| Crystal | Space group | Case | Theory | Volume per atom [Å³ per atom] | measured |
|---|---|---|---|---|---|
| rock-salt lanthanum antimonide | - | - | r²SCAN | 35 | volume = 34.35 Å³/atom (diffraction) |
| scandium aluminum telluride (ScAlTe) | P4/nmm, #129 | - | r²SCAN+rVV10 | 23 | - |
| metaboric acid | Cc, #9 | - | r²SCAN+D4 | 7 | HBO2 (P21/c): volume = 8.79 Å³/atom (183 K, diffraction) |
| Nb3V3Fe2 intermetallic | R3m, #160 | - | PBE | 14 | - |
| LaBiOSe2 | P4/nmm, #129 | - | HSE06+D3 | 24 | - |
| D022 titanium trialuminide | - | - | LDA | 15 | - |
| potassium iodide | Fm-3m, #225 | - | PBEsol | 43 | volume = 43.78 Å³/atom (diffraction) |
| boron oxide | I-43d, #220 | - | r²SCAN | 7 | B2O3 (P3121): volume = 9.05 Å³/atom (diffraction) |
| Ti2CSn MAX phase | - | - | PET-OMat-S (machine-learned potential) | 15 | - |
| NaCl-type strontium selenide | - | - | rSCAN | 31 | volume = 30.23 Å³/atom (diffraction) |
| titanium tantalum nitride (TiTaN3) | Pnma, #62 | - | r²SCAN | 10 | - |
| Li2B | Cmcm | - | r²SCAN | 14 | - |
| V3Cr intermetallic | Fm-3m, #225 | - | PBEsol | 12 | - |
| silver aluminum sulfide | P3m1, #156 | +1.5% uniaxial strain along [0001] | r²SCAN | 18 | unstrained AgAlS2 (P3m1): volume = 18.14 Å³/atom (diffraction) |
| wurtzite boron arsenide | - | - | WC | 14 | BAs (F-43m): volume = 13.63 Å³/atom (diffraction) |
| molybdenum osmium silicide (MoOsSi) | Pnma, #62 | no spin | r²SCAN | 14 | - |
| potassium cadmium iodide (KCdI3) | Pnma, #62 | - | r²SCAN | 39 | - |
| silver oxide (AgO2) | R-3m, #166 | - | r²SCAN | 13 | - |
| CuAu-ordered InGaP2 | P-4m2, #115 | -1% biaxial strain in the (001) plane | AM05 | 22 | - |
| TaSbO5 | I4mm, #107 | at 7.5 GPa | PBE | 18 | - |
| ScInN2 | R3m | at 2.5 GPa | r²SCAN+rVV10 | 15 | - |
| BeZnSeTe | R3m, #160 | +2% uniaxial strain along [0001] | MACE-MPA-0 (machine-learned potential) | 24 | - |
| zinc selenide | - | - | LDA | 21 | volume = 22.55 Å³/atom (diffraction) |
| K2Pt intermetallic | Fm-3m, #225 | - | LDA | 32 | - |